Computed values

Compound  Space group  System  Theory  Remark  Bulk modulus K [GPa]  experiment
HfB2O5  P2_1/c  -  r2SCAN  -  240  bulk modulus = 223 GPa (single crystal, synchrotron single-crystal X-ray diffraction in a diamond anvil cell)
Ni5Nb  F-43m  -  r2SCAN  -  229  -
Co6Ti2B  Fm-3m  -  r2SCAN  -  229  -
In2NaBr3  C2/m  ordered C2 structure with 50% unlike-atom pairs  PBEsol  doubtful: it relaxed to a cell whose proportions differ from the given one's by over 8%  19  -
CuLa3SiSe7  P6_3  -  r2SCAN+rVV10  -  59  -
In5Mg7  C2/m  -  r2SCAN  -  44  -
Sn3SrS4  Pm  -  r2SCAN  -  37  -
LaMg2Pd4Al  R-3m  -  r2SCAN  -  89  -